First-principles data

CrCo2PdN (P4/mmm) was studied in LAK, where its magnetic moment equals 1.46 μB/atom.
Rb$_{2}$AuBi (Cmcm, No. 63) was studied in r2SCAN+rVV10, where its magnetic moment equals 0.00 μB/atom.
Pb$_{2}$Cr$_{3}$As$_{2}$O$_{2}$ (I$\bar{4}$m2, No. 119) (-1% (001) biaxial strain) was studied in LDA, where its magnetic moment equals 0.38 μB/atom.
The (100) surface of copper(II) tantalate (Imm2, No. 44) (5.7 Å slab) was studied in HSEsol, where its magnetic moment equals 0.11 μB/atom.
Within r2SCAN+rVV10, Zn3BePoTe3 (R3m) is found to have a magnetic moment of 0.00 μB/atom.
Within r2SCAN, TiCu2Au3 (P4/mmm) is found to have a magnetic moment of 0.16 μB/atom.
La$_{6}$IrRhO$_{14}$ (C2/m, No. 12) was studied in HSE06, where its magnetic moment equals 0.18 μB/atom.
Within r2SCAN+rVV10, Pd$_{2}$S (P$\bar{4}$3m, No. 215) is found to have a magnetic moment of 0.00 μB/atom.
Within r2SCAN, Ti$_{6}$IrGa (Pm$\bar{3}$, No. 200) is found to have a magnetic moment of 0.46 μB/atom.
Within vdW-DF-cx, epsilon-Pu (Im-3m) (remark: not the ground state) is found to have a magnetic moment of 5.68 μB/atom.
Na$_{8}$VAs$_{4}$ (Fd$\bar{3}$m, No. 227) was studied in r2SCAN, where its magnetic moment equals 0.08 μB/atom.
Within r2SCAN, AgPdCl$_{2}$F$_{4}$ (P$\bar{1}$, No. 2) is found to have a magnetic moment of 0.12 μB/atom.
Within r2SCAN+rVV10, Na$_{4}$Li$_{2}$PtAs$_{4}$ (P4/mnc, No. 128) is found to have a magnetic moment of 0.00 μB/atom.
CuTi$_{8}$N$_{4}$S$_{8}$ (R$\bar{3}$m, No. 166) was studied in r2SCAN, where its magnetic moment equals 0.00 μB/atom.
Within optB88-vdW, Cs$_{2}$CrBr$_{6}$ (Fm$\bar{3}$m, No. 225) (under uniaxial strain of +3% in the [110] direction) is found to have a magnetic moment of 0.26 μB/atom.
In$_{2}$AlAsSe$_{3}$ (P222$_{1}$, No. 17) was studied in r2SCAN+rVV10, where its magnetic moment equals 0.00 μB/atom.
MAX-phase chromium aluminium carbide was studied in LDA, where its magnetic moment equals 0.00 μB/atom.
Within r2SCAN, Ca$_{3}$Co$_{4}$P$_{4}$ (I$\bar{4}$3m, No. 217) is found to have a magnetic moment of 0.18 μB/atom.
gallium iron oxide (P6$_{3}$/mmc, No. 194) (up-up-down-down antiferromagnetic order) was studied in LDA, where its magnetic moment equals 0.00 μB/atom. As measured, FeGaO3 (orthorhombic Pc2_1n, Pna21) has a saturation moment per atom of 0.09 μB (ceramic, 5 K, vibrating sample magnetometry).
Within r2SCAN+U, SrV$_{3}$O$_{7}$ (Pnma, No. 62) is found to have a magnetic moment of 0.00 μB/atom.
Na$_{2}$Fe(CO$_{3}$)(SO$_{4}$) (P2$_{1}$/m, No. 11) was studied in r2SCAN+U, where its magnetic moment equals 0.00 μB/atom.
SnVO4 (Cmmm) was studied in r2SCAN, where its magnetic moment equals 0.17 μB/atom.
olivine LiFeAsO4 (Pnma) was studied in r2SCAN+U, where its magnetic moment equals 0.00 μB/atom.
Within r2SCAN, Mn$_{3}$Fe (P2$_{1}$/m, No. 11) is found to have a magnetic moment of 0.00 μB/atom.